Calculated properties

fluorite CaF₂ / PBEsol (remark: without LO-TO splitting) / highest zone-center phonon frequency 319 cm⁻¹ [experiment: highest zone-centre phonon 323 cm⁻¹ (fluorite, single crystal, 300 K, Raman spectroscopy)]